First-principles data

rock-salt tantalum monocarbide (Fm-3m, #225); PBEsol + spin-orbit coupling; electron–phonon coupling constant λ 0.77; Σλ_ν/λ for the three lowest phonon branches (ν = 1–3) 77 %; superconducting T<sub>c</sub> 7.9 K; superconducting critical temperature T<sub>c</sub> (anisotropic calculation) 8.1 K; critical temperature T<sub>c</sub> estimated with McMillan's equation 9.1 K; superconducting transition temperature from the Allen–Dynes formula 9.5 K [lab value: electron–phonon coupling constant = 0.62, superconducting temperature = 10.3 K (by magnetic susceptibility, on a powder)]